crystal; symmetry; case; observed; method; remark; result
Ba₃Fe₂O₉Sr; No. 164; -; -; PBEsol; doubtful; mh* (harmonic average over directions) 2.025 mₑ
CdZn5S4Se2; P3m1; -; -; r2SCAN; -; mh* (harmonic average over directions) 0.493 mₑ
CsNa4CuO2Se; P4/mmm; -; -; LDA; -; mh* (harmonic average over directions) 0.506 mₑ
SrCaSF2; I4mm; 1 + 1 superlattice; -; PBEsol; doubtful; mh* (harmonic average over directions) 0.975 mₑ
H₂K₂Pd; No. 139; -; -; TM; -; mh* (harmonic average over directions) 1.057 mₑ
Cl₁₀H₆Pb₄Si₄; No. 2; -3.6% uniaxial deformation along [100], cell otherwise fixed; -; HSE06+D3(BJ); doubtful; mh* (harmonic average over directions) 4.767 mₑ
MgAg2SnS4; I-42m; -; -; vdW-DF2; doubtful: the gap is so narrow that the bands may be inverted; mh* (harmonic average over directions) 0.210 mₑ
C₂H₆N₄Se₂; No. 14; -; -; rVV10; -; "mh* (harmonic average over directions) 1.335 mₑ; VRH shear modulus G 8.14 GPa; aggregate Young's modulus Y (VRH) 21.50 GPa; Poisson's ratio from the Hill-averaged bulk and shear moduli 0.321"
Cd₄S₇Zn₃; No. 160; -; -; PBEsol; -; "mh* (harmonic average over directions) 0.392 mₑ; VRH shear modulus G 22.26 GPa; aggregate Young's modulus Y (VRH) 60.07 GPa; second-order elastic constant C11 98.82 GPa; second-order elastic constant C12 48.30 GPa"
ordered CdS₀.₅Se₀.₂₅Te₀.₂₅; No. 115; -; -; r2SCAN; doubtful; mh* (harmonic average over directions) 0.285 mₑ
Br₆CsIrKRb; No. 216; -; -; r2SCAN; -; "mh* (harmonic average over directions) 2.593 mₑ; largest normal-mode wavenumber at the simulation cell's Brillouin-zone center 220.2 cm^-1"
B₃InN₄; No. 8; -; -; r2SCAN; doubtful; mh* (harmonic average over directions) 0.698 mₑ
Hf₃S₄Se₂; No. 157; -; -; rev-vdW-DF2; -; mh* (harmonic average over directions) 0.328 mₑ
B₃NP₂; No. 156; -; -; PBEsol; doubtful: the gap is so narrow that the bands may be inverted; mh* (harmonic average over directions) 0.381 mₑ
LaGaSe2; Pmn21; -; -; optB88-vdW; -; mh* (harmonic average over directions) 0.332 mₑ
Cl₄In₃O₄V; No. 42; -; -; rVV10; doubtful: the gap is so narrow that the bands may be inverted; mh* (harmonic average over directions) 2.818 mₑ
Al₂CaO₆Zr; No. 146; -; -; r2SCAN; -; mh* (harmonic average over directions) 1.791 mₑ
Bi2OSe2; Cmc21; -; -; LDA; -; mh* (harmonic average over directions) 0.587 mₑ
CsPbBr3; P4/mbm; -2% uniaxial strain along [001]; unstrained CsPbBr3 (Pnma): hole mass = 0.24 m_e (single crystal, angle-resolved photoelectron spectroscopy); r²SCAN+D3(BJ); -; mh* (harmonic average over directions) 0.219 mₑ
Cd4Zn2SeS3Te2; C2; -; -; r2SCAN; doubtful; mh* (harmonic average over directions) 0.602 mₑ
magnesium selenide (MgSe); No. 136; -; -; PBEsol; -; mh* (harmonic average over directions) 2.904 mₑ
Cs2LiAlCl6; Fm-3m; -; -; SCAN; doubtful; mh* (harmonic average over directions) 1.556 mₑ
barium metaniobate (BaNb₂O₆); No. 60; -; -; r2SCAN; -; mh* (harmonic average over directions) 2.894 mₑ
BiNaSrZn; No. 216; -; -; LDA; doubtful: the gap is so narrow that the bands may be inverted; mh* (harmonic average over directions) 0.236 mₑ